DFT results

Experimentally, AgCNS (C2/c) has a band gap of 3.4 eV (powder, nanostructure, diffuse reflectance). Calculations on AgCNS (R3m) with HSE yield a calculated band gap of 3.4 eV. Calculations on non-crystalline As0.2Sb0.27Te0.53 with r2SCAN+rVV10 (remark: a learned potential made the glass) yield a vibrational specific heat (harmonic, T = 100 K) of 0.176 J/(g K), a vibrational specific heat (harmonic, T = 150 K) of 0.196 J/(g K), a vibrational specific heat (harmonic, T = 200 K) of 0.204 J/(g K), a vibrational specific heat (harmonic, T = 250 K) of 0.208 J/(g K), a vibrational specific heat (harmonic, T = 300 K) of 0.210 J/(g K) and a vibrational specific heat (harmonic, T = 400 K) of 0.213 J/(g K). Calculations on monoclinic MgGa (C2/m) with r²SCAN yield a N_4s(E_F) of Ga in states/(eV·Ga atom) of 0.094 and a N_4p(E_F) of Ga in states/(eV·Ga atom) of 0.42. With r²SCAN, we obtain for rhombohedral CaMg2Au4Zn (R-3m) a real permittivity ε′ at 633 nm of -12 and an optical dielectric constant (imaginary part, 633 nm) of 17. With PET-OMat-S (machine-learned potential), we obtain for orthorhombic CsLi2Sb (Pmmn) a B_0 of 15 GPa. With r2SCAN+rVV10, we obtain for the Cu2HgGeS4(110) [I-42m]/Sc2S3(001) [Fddd] interface a work of separation of 0.830 J/m², a closest atomic contact across the interface of 2.19 angstrom and an interfacial dipole of 0.269 eV. Calculations on C22H34O4 (P-1) with r2SCAN+rVV10 shifted to the HSE06 gap yield a direct-transition absorption onset at α = 1 × 10⁴ cm⁻¹ of 6.04 eV, a calculated absorption onset relative to the band gap of 0.09 eV, a direct-transition absorption onset at α = 10 × 10⁴ cm⁻¹ of 6.58 eV, a direct optical absorption coefficient α at λ = 589 nm of 0.00 per μm and an ideal solar conversion efficiency of a 0.5 micron thick PV cell without phonon-assisted absorption of 0.0 %. Calculations on interstitial Zn in tetragonal ZnBr2 (I41/acd) with r2SCAN+rVV10 with HSE06 band edges (remark: further charges may be stable) yield an emission bandwidth at 300 K for hole capture by a center of charge +1 of 0.56 eV. Calculations on the (100) surface of BaSnS2 (P21/c) (ending in S over Sn and S) with r2SCAN+rVV10 yield a γ_surf of 0.5 J/m². With r2SCAN+U, we obtain for triclinic TiTaV2O6 (P1) an average Bader volume per Ti atom of 8.3 Å^3, an average Bader volume per Ta atom of 9.2 Å^3, an average Bader volume per V atom of 9.5 Å^3 and an average Bader volume per O atom of 12.3 Å^3. With HSE, we obtain for rhombohedral Hf2GaN (R3m) (at 5 GPa) an average volume per atom of 15 Å3/atom. With r2SCAN with spin–orbit coupling, we obtain for Cs2ThBr4F2 (C2/m) a r2SCAN+SOC band gap of 4.68 eV.